When Bi2Pd (space group Fm-3m, No. 225) is calculated with r2SCAN+rVV10 (remark: metallic, and in good metals electrons carry most of the heat), the K/μ is 3.74, the vl is 3.24 km s⁻¹, the transverse acoustic velocity is 1.44 km s⁻¹, the mean sound speed is 1.62 km s⁻¹, the Debye temperature TD is 163 K and the minimum lattice thermal conductivity is 0.39 W/m-K. Experiment gives Bi2Pd (I4/mmm) a Debye temperature of 136 K (calorimetric, low-temperature specific heat).